Computed values

At the r²SCAN+D3(BJ)-ATM level, ScSr2O3Cl (space group P4/nmm) (-3% uniaxial strain along [110]) shows a computed band gap of 4.5 eV.

According to r²SCAN shifted to the HSE06 gap, ReCd3Na3O8 (space group R-3m) has a long-wavelength index of refraction of 2.16, an electronic dielectric constant of 4.67, a n(589 nm) of 2.34, an optical birefringence (λ → ∞) of 0.282, a Δn(589 nm) of 0.409 and an Abbe value of 7.0.

At the r²SCAN+rVV10 with HSE06 band edges level, an orthorhombic CaTiO3(010)/tetragonal ZnSnP2(100) heterostructure shows a valence band offset of CaTiO3 with respect to ZnSnP2 of -2.44 eV and a conduction band offset of CaTiO3 with respect to ZnSnP2 of -0.23 eV.

At the r²SCAN+rVV10 with HSE06 band edges level, L10 NbIr(100) on cubic BP(110) (remark: this method failed a lab check: a barrier's change between two metals on one substrate) shows a Schottky barrier Φ_n of 1.32 eV and a Schottky barrier Φ_p of 0.63 eV.

According to DFT-r2SCAN, SrGaO4B (space group Pbam) has a number of electrons in occupied 2p states per O atom of 5.0 and an oxygen 2p band centre (filled states only, valence band top at zero) of -2.04 eV.

At the revTPSS level, ZnLaSi (space group P4/nmm) (on the lattice of LaZnAl) shows a DOS near E_F (about ±0.2 eV) of 0.872 states/eV per atom.

At the DFT-r2SCAN level, Au3PdSr2As4 (space group P-4m2) shows an energy width ΔE of the hyperbolic window of 0.00 eV and an average interband dielectric loss factor ε″ over the 800–2500 nm band of 34.

At the PET-OMat-S (machine-learned potential) level, Al8Ru2Ni3Rh3 (space group P4mm) (remark: without LO-TO splitting) shows a maximum zone-center phonon frequency (no LO-TO splitting) of 393 cm⁻¹.

At the optB88-vdW level, NbYO4 (space group P2/c) (+1.2% uniaxial strain along [100]) shows a computed band gap of 3.5 eV. Measurements on unstrained NbYO4 (monoclinic fergusonite, C2/c) find a band gap of 4.55 eV (powder, UV-vis diffuse reflectance).

At the DFT-r2SCAN level, samsonite (MnAg4Sb2S6) shows a magnetic moment per atom of 0.0 μB/atom.

At the r²SCAN+rVV10 level, I4/mcm Ta2Ni(101) on Fm-3m Ni(100), fit 2 shows a work of separation of 5.29 J/m^2, a d_min (film–substrate) of 2.28 Å and a contact potential difference Φ(Ta2Ni) − Φ(Ni) of -0.610 eV.

According to DFT-r2SCAN, VMg2LaN4 (space group Pmn21) has a position of the strongest Raman peak of 820 cm⁻¹, a percentage contribution of the strongest mode to the total integrated Raman intensity of 18, a scattering efficiency of the strongest Raman-active phonon of 330 ×10⁻⁹ per cm per sr, a sum of the scattering efficiencies of all Raman lines of 1800 ×10⁻⁹ per cm per sr and an isotropic average of the electronic dielectric tensor of 5.92.

According to DFT-r2SCAN, YPd2Si2 (space group I4/mmm) has a plasma energy ħω_p of 5.59 eV, a root-mean-square Fermi velocity of 6.99 ×10⁵ m/s, an electrical resistivity times electron MFP of 11.2 ×10⁻¹⁶ Ω m², a plasma frequency along the direction where it is lowest of 4.77 eV, a maximum plasma frequency of 6.96 eV and a resistivity–mean free path product along the best axis of 7.61 ×10⁻¹⁶ Ω m².

At the MACE-MPA-0+D3(BJ) (machine-learned potential) level, La2AgAs2O (space group C2/m) shows an atomic volume of 22 Å^3/atom.

At the r²SCAN+D3(BJ) level, Ga2In2SSe3 (space group P3m1) shows an a-axis lattice constant of 3.845 Å and a c-axis lattice parameter of 16.39 Å.

According to r²SCAN+rVV10, Ca3LaBi3 (space group P213) has an absolute value of the nuclear quadrupole coupling constant of bismuth of 167 MHz and a highest Bi NQR frequency of 26.1 MHz.

According to DFT-PBEsol, Sc substituting for Y in YRhZn4 (space group F-43m) (1 in 4) has a substitution energy E_sub of 0.0 eV.

At the r²SCAN+rVV10 shifted to the HSE06 gap level, BiTlGeS3 (space group P21/m) shows a computed optical absorption onset relative to E_g of 0.49 eV, a direct-transition absorption onset at α = 10 × 10⁴ cm⁻¹ of 1.84 eV, a coefficient of direct absorption for 589 nm light of 8.5 per μm and a maximum theoretical PV efficiency for a 0.5-micrometer-thick absorber (direct absorption only) of 18.8 %.

At the SevenNet-l3i5 (machine-learned potential) level, Ru2NiZr2Hf (space group I4mm) shows a Debye temperature from elastic wave velocities of 235.8 K.

According to r²SCAN+U, Fe2Sr3O4Cl2 (space group I4/mmm) (at 600 K) has a lattice thermal conductivity along the a axis within a single 100 nm grain of 2.2 W/m·K, a κ_L along b in a single 100 nm grain of 2.2 W/m·K and a grain-interior phonon thermal conductivity parallel to c at 100 nm grain size of 0.65 W/m·K.

According to DFT-HSE06, a (010)-oriented surface of alpha-PbO2 (8.9 Å film) has a computed E_g^dir of 1.381 eV.

At the r²SCAN+rVV10 level, Rb4CsI5 (space group Immm) shows a distance to the convex hull of 11 meV atom⁻¹, a cohesive energy E_c of 2.85 eV atom⁻¹, a mass per unit volume of 3.66 g/cm3 and a SOC-corrected formation energy of -1.704 eV atom⁻¹.

At the DFT-r2SCAN level, Ga4AuPt2 (space group C2/m) shows a number of electrons in occupied 4p states per Ga atom of 2.0 and a Ga 4p-band center vs. E_F (occupied states) of -4.00 eV.

At the r²SCAN+U+rVV10 level, InMnCsCl6 (space group P312) shows an E_f of -1.7 eV atom⁻¹.